Calculated properties

Task: estimate the DFT (r2SCAN) result for Ti2Fe3Co2 (Cm) (remark: doubtful).
Answer: cell volume per atom 12.7 Å³/atom

Task: estimate the r2SCAN+rVV10 result for a L21 Co2FeAl (110)/tetragonal BaTiO3 (110) junction.
Answer: closest atomic contact across the interface 1.89 angstrom and dipole potential step across the interface 1.13 eV

Q: What does r2SCAN + spin-orbit coupling give for lisiguangite (BiCuPtS3) (remark: The undoped crystal's own electrons and holes change the coefficient by 10 μV/K or more up to 10¹⁹ per cm³ at 600 K and up to 10²⁰ at 900 K, and the second set's often at heavier doping and lower temperature too. Those values, of which some even have their sign reversed, hang on the gap, and on giving electrons and holes the same relaxation time. r2SCAN usually makes a gap too narrow)?
A: The intrinsic Seebeck coefficient along the a axis at 300 K is -256 μV/K.

Task: estimate the DFT (r2SCAN) result for V4WIr5 (P4/mmm).
Answer: D_calc 16.04 g/cm3, mean NN distance 2.672 angstrom, lattice parameter a 2.748 angstrom, cell parameter along the c axis 18.48 angstrom and ⟨dNN⟩ (W site, 12-fold coordination) 2.752 angstrom

Task: estimate the r2SCAN+U result for a (10-11)-oriented surface of BiCr3(BO3)4 (R32) (outermost layer O, subsurface O and B, from the bulk band edges).
Answer: surface ionization potential (IP) 6.44 eV

Q: What does DFT (r2SCAN) give for Nb2ZnIn (I4/mmm)?
A: The density of states at the Fermi level is 0.35 per eV per atom.

Task: estimate the DFT (r2SCAN) result for La7Sn3 (C2/m).
Answer: free-carrier plasma frequency 2.33 eV, square root of the mean-square Fermi velocity 2.52 ×10⁵ m/s, ρ0λ product 24.3 ×10⁻¹⁶ Ω m², lowest Drude plasma frequency 1.84 eV, maximum plasma energy ħω_p 2.72 eV and resistivity–mean free path product along the best axis 17.7 ×10⁻¹⁶ Ω m²

Task: estimate the DFT (r2SCAN) result for silicon hexaboride (SiB6) (R-3m).
Answer: cell volume per atom 9.2 Å³/atom
When SiB6 (Pm-3m) is measured, the volume is 10.06 Å³/atom (diffraction).

Q: What does DFT (r2SCAN) give for Ag3NSeO3 (R3c) (remark: without LO-TO splitting)?
A: The highest Γ-point phonon frequency is 771 1/cm.

Task: estimate the r2SCAN+U result for Ba2Co2PaO6 (R-3m).
Answer: shortest Co–O distance 1.91 angstrom, shortest Pa–O distance 2.17 angstrom and shortest Ba–O distance 2.82 angstrom

Task: estimate the r2SCAN + spin-orbit coupling result for electron carriers in AgCu2VSe4 (P-42m) (remark: The undoped crystal's own electrons and holes change the coefficient by 10 μV/K or more up to 10¹⁸ per cm³ at 600 K and up to 10¹⁹ at 900 K, and the second set's often at heavier doping and lower temperature too. Those values, of which some even have their sign reversed, hang on the gap, and on giving electrons and holes the same relaxation time. r2SCAN usually makes a gap too narrow. HSE06 gives these bands a gap of 1.59 eV).
Answer: thermoelectric power at 900 K and a carrier density of 1e+18 cm⁻³ 356 μV/K, thermoelectric power at 900 K and a carrier density of 1e+19 cm⁻³ -246 μV/K, thermoelectric power at 900 K and a carrier density of 1e+20 cm⁻³ -425 μV/K and thermoelectric power at 900 K and a carrier density of 1e+21 cm⁻³ -237 μV/K

Q: What does r2SCAN+rVV10 give for CsTbS2 (R-3m)?
A: The maximum phonon frequency is 292 1/cm, the highest zone-center longitudinal optical phonon frequency is 292 1/cm, the average phonon wavenumber is 152 1/cm, the Debye temperature θD from the average phonon frequency is 292 K, the maximum phonon gap is 30 1/cm and the vibrational energy at 0 K is 28.3 meV per atom.

Task: estimate the r2SCAN+rVV10 result for Ba2Sb2As (Immm) (remark: metallic, and in good metals electrons carry most of the heat).
Answer: ratio of bulk to shear moduli (K/G) 1.91, longitudinal speed of sound 3.49 km/s, transverse elastic wave velocity vt 1.94 km/s, average elastic wave velocity vm 2.16 km/s, characteristic Debye temperature Θ 199 K and theoretical minimum κL 0.39 W/mK

Task: estimate the DFT (r2SCAN) result for Pb2Ti3O8 (C2/m).
Answer: ΔEf -2.70 eV per atom

Q: What does DFT (r2SCAN) give for Ta2CrFe (Cmcm)?
A: The magnitude of the Fe spin magnetic moment with spin-orbit coupling is 1.64 μ_B and the total spin mag. moment incl. SO coupling is 1.19 μB per formula unit.

Task: estimate the DFT (r2SCAN) result for Sc2InIrO8 (Cmmm).
Answer: occupation n_3d per Sc atom 1.1, mean energy of the filled scandium 3d states measured from the Fermi level -3.01 eV, occupation n_5s per In atom 0.5, mean energy of the filled indium 5s states measured from the Fermi level -5.04 eV, occupation n_5p per In atom 0.6 and mean energy of the filled indium 5p states measured from the Fermi level -3.64 eV

Q: What does r2SCAN shifted to the HSE06 gap + spin-orbit coupling give for K4Pa3TaN8 (R-3m)?
A: The calculated absorption onset relative to the band gap is 0.41 eV, the E_onset (direct absorption, α = 10/μm) is 3.24 eV, the α_direct at λ = 589 nm is 0.00 per μm and the η_max of an ideal 0.5 μm thick solar cell (direct transitions only) is 7.6 %.

Task: estimate the DFT (r2SCAN) result for TmGaO3 (Pnma) (temperature: 300, grain: 20).
Answer: c-axis κ_lat at 300 K from first-principles Boltzmann transport (r²SCAN) 6.76 W/mK

Task: estimate the DFT (r2SCAN) result for Sr2MgGa2As4 (C2/m).
Answer: cell volume per atom 24.1 Å³/atom

Q: What does DFT (r2SCAN) give for CaHfZn2 (P4/mmm)?
A: The DOS at the Fermi level (SOC included) is 0.38 per eV per atom and the spin-orbit-corrected cohesive energy E_coh is 2.96 eV per atom.

Task: estimate the DFT (r2SCAN) result for Nb3V8Au (P3m1).
Answer: occupation n_4d per Nb atom 4.3, mean energy of the filled niobium 4d states measured from the Fermi level -1.78 eV, occupation n_3d per V atom 4.0, mean energy of the filled vanadium 3d states measured from the Fermi level -1.52 eV, occupation n_5d per Au atom 9.5 and mean energy of the filled gold 5d states measured from the Fermi level -5.38 eV

Q: What does DFT (r2SCAN) give for half-Heusler MnAuSb?
A: The 450 nm reflectance is 50 %, the 550 nm reflectance is 48 %, the 633 nm reflectance is 47 % and the 650 nm reflectance is 47 %.

Task: estimate the r2SCAN+U result for SrNiF6 (R-3m).
Answer: elastic tensor component C11 94.9 GPa, elastic tensor component C12 51.0 GPa, elastic tensor component C13 39.8 GPa, elastic tensor component C33 161 GPa, elastic tensor component C44 30.2 GPa and elastic tensor component C14 2.1 GPa

Q: What does HSE06 + spin-orbit coupling give for valence-band holes in PbTa2V2O11 (R-3m)?
A: The thermoelectric power at 600 K and a carrier density of 1e+18 cm⁻³ is 747 μV/K, the thermoelectric power at 600 K and a carrier density of 1e+19 cm⁻³ is 549 μV/K, the thermoelectric power at 600 K and a carrier density of 1e+20 cm⁻³ is 354 μV/K and the thermoelectric power at 600 K and a carrier density of 1e+21 cm⁻³ is 179 μV/K.